{"compound": "HgMg2Se4Zn", "space_group": "I-42m, tetragonal", "system": "Li(Zn) defect", "method": "HSE06", "transition level above valence band (+1/-1) [eV]": 0.55, "transition level below conduction band (+1/-1) [eV]": 1.58}
{"compound": "MnPd9Te2", "space_group": "P4/mmm, tetragonal", "method": "r2SCAN", "resistivity times mean free path along worst axis [×10⁻¹⁶ Ω m²]": 40.7, "spin polarisation of current [%]": -3}
{"compound": "LaHfO2N", "space_group": "I212121", "method": "HSE06", "electronic permittivity": 5.41, "refractive index": 2.33, "birefringence": 0.128, "reflectance below the gap": 0.159, "electronic polarisability [Å³ per formula unit]": 9.89}
{"compound": "I6Te2Zr3", "space_group": "P-3m1, trigonal", "method": "r²SCAN+rVV10", "volume [Å³/atom]": 35}
{"compound": "CaGeZn(0001) surface", "space_group": "P-6m2, hexagonal", "system": "half a plane of Ca termination above ZnGe", "method": "r2SCAN", "outer atoms move out from slab middle (Ca) [Å]": -0.54}
{"compound": "Li3SmSb2", "space_group": "P-3m1", "system": "Sm on Li's site, site 1a at 0 0 0, in the growth that favours it most", "method": "r²SCAN with HSE06 band edges", "remark": "further charges may be stable", "formation energy with Fermi level at valence band top (charge +2) [eV]": 0.56, "formation energy with Fermi level at valence band top (charge +1) [eV]": 0.55}
{"compound": "Rb5GeP3", "space_group": "Pnma", "system": "(101) surface, ending in RbP over 2 Rb, from the bulk band edges", "method": "HSE06", "surface ionization energy [eV]": 2.9}
{"compound": "ClSeU", "space_group": "P-1, triclinic", "method": "r²SCAN+rVV10 shifted to the HSE06 gap", "refractive index at 589 nm (at 36° from c)": 2.73, "refractive index at 589 nm (nearly perpendicular to the ac plane)": 2.81, "refractive index at 589 nm (at 36° from a)": 3.18}
{"compound": "Cd4MgO5", "space_group": "I4/m, tetragonal", "system": "electron carriers", "method": "HSE06+SOC", "Seebeck coefficient at 300 K (doping 1e+18 per cm³) [μV/K]": -288, "Seebeck coefficient at 300 K (doping 1e+19 per cm³) [μV/K]": -117, "Seebeck coefficient at 300 K (doping 1e+20 per cm³) [μV/K]": -30}
{"compound": "SZr", "space_group": "I4_1md, tetragonal", "method": "MS1", "volume [Å³/atom]": 18, "experiment": "SZr (P4/nmm): volume 19.88 Å³/atom (diffraction)"}
{"compound": "C3H10N2O2", "space_group": "Pna2_1, orthorhombic", "method": "r²SCAN+rVV10", "mean Bader charge (C) [e]": 0.95, "mean Bader charge (H) [e]": 0.23, "mean Bader charge (O) [e]": -1.31, "mean Bader charge (N) [e]": -1.26}
{"compound": "Zr0.6Lu0.4O1.54N0.17 gate dielectric on 4H-SiC", "method": "r2SCAN", "remark": "a learned potential made the glass", "insulator density [g/cm³]": 6.797, "insulator's optical permittivity": 4.383}
{"compound": "CsCl-type IrY", "method": "HSE06", "remark": "in its own antiferromagnetic order", "net moment [μB/atom]": 0.0}
{"compound": "Mg5CdO6", "space_group": "P-3m1", "system": "temperature: 300", "method": "Boltzmann equation in r²SCAN", "mean width of the phonons, as a share of their frequency, in r2SCAN at 300 K [%]": 1.2, "share of the lattice thermal conductivity that is tunnelling between modes at 300 K by the Boltzmann equation in r2SCAN [%]": 8.19}
{"compound": "KAuBrCl2", "space_group": "C2/m", "method": "r²SCAN+rVV10", "electrons per atom (filled shells, K 3p)": 6.0, "band centre from the valence band top (filled shells, K 3p) [eV]": -12.30, "electrons per atom (filled shells, Au 5d)": 9.3, "band centre from the valence band top (filled shells, Au 5d) [eV]": -2.85, "electrons per atom (filled shells, Br 4p)": 5.5, "band centre from the valence band top (filled shells, Br 4p) [eV]": -1.63}
{"compound": "ScHfRuCu", "space_group": "P4mm", "method": "r2SCAN", "remark": "metallic, and in good metals electrons carry most of the heat", "bulk over shear modulus": 2.14, "longitudinal sound speed [km/s]": 4.83, "transverse sound speed [km/s]": 2.59, "mean sound speed [km/s]": 2.89, "Debye temperature [K]": 336, "minimum lattice thermal conductivity [W/(m K)]": 0.85}
{"compound": "Ga2IrLaRu", "space_group": "I-4m2, tetragonal", "method": "r2SCAN", "density of states within about 0.2 eV of the Fermi level [states/eV per atom]": 0.356, "Drude plasma energy (mean over directions) [eV]": 2.329, "Drude plasma energy (in the basal plane) [eV]": 2.426, "Drude plasma energy (along c) [eV]": 2.121, "resistivity times mean free path, ρλ (mean over directions) [10⁻¹⁶ Ω m²]": 33.26, "resistivity times mean free path, ρλ (in the basal plane) [10⁻¹⁶ Ω m²]": 33.52}
{"compound": "alpha-O6P2Zn", "space_group": "C2/c, monoclinic", "system": "Dy(Zn) defect, growth conditions giving the lowest defect formation energy", "method": "r²SCAN with HSE06 band edges", "formation energy with Fermi level at valence band top (charge +1) [eV]": -2.57, "formation energy with Fermi level at valence band top (charge 0) [eV]": 3.47, "formation energy with Fermi level at valence band top (charge -1) [eV]": 7.87}
{"compound": "Na3Ag3W2O6F6", "space_group": "R-3", "method": "r2SCAN", "elastic constant (C11) [GPa]": 88.0, "elastic constant (C12) [GPa]": 52.8, "elastic constant (C13) [GPa]": 41.4, "elastic constant (C33) [GPa]": 75.3, "elastic constant (C44) [GPa]": 12.2, "elastic constant (C14) [GPa]": 2.2}
{"compound": "Ag2CuS4Sb", "space_group": "I-42m, tetragonal", "method": "r²SCAN+SOC", "remark": "The undoped crystal's own electrons and holes change the coefficient by 10 μV/K or more up to 10¹⁹ per cm³ at 300 K, up to 10²⁰ at 600 K and up to 10²⁰ at 900 K, and the second set's often at heavier doping and lower temperature too. Those values, of which some even have their sign reversed, hang on the gap, and on giving electrons and holes the same relaxation time. r2SCAN usually makes a gap too narrow. HSE06 gives these bands a gap of 0.68 eV", "undoped Seebeck coefficient with scattering by density of states (300 K) [μV/K]": -43, "undoped Seebeck coefficient with scattering by density of states (600 K) [μV/K]": -21, "undoped Seebeck coefficient with scattering by density of states (900 K) [μV/K]": -10}
{"compound": "FeSiTb", "space_group": "P4/nmm, tetragonal", "method": "r2SCAN", "remark": "metallic, and in good metals electrons carry most of the heat", "bulk over shear modulus": 1.92, "longitudinal sound speed [km/s]": 4.63, "transverse sound speed [km/s]": 2.57, "mean sound speed [km/s]": 2.86, "Debye temperature [K]": 323, "minimum lattice thermal conductivity [W/(m K)]": 0.78}
{"compound": "FeLiP", "space_group": "P4/nmm, tetragonal", "method": "PBEsol", "density [g/cm³]": 4.02, "states at Fermi level [per eV per atom]": 0.51}
{"compound": "CuNi5Zn6", "space_group": "Cmmm, orthorhombic", "method": "r2SCAN", "permittivity at 633 nm (ε1)": -7.4, "permittivity at 633 nm (ε2)": 11}
{"compound": "C2NbTh", "space_group": "R-3m, rhombohedral", "method": "PBEsol", "logarithmic mean energy of the phonons that couple [meV]": 28.6, "London penetration depth without defects [nm]": 51, "coherence length without defects [nm]": 107, "spread of the superconducting gap over the Fermi surface [%]": 28, "product of λ and the phonons' mean square energy [meV²]": 1016}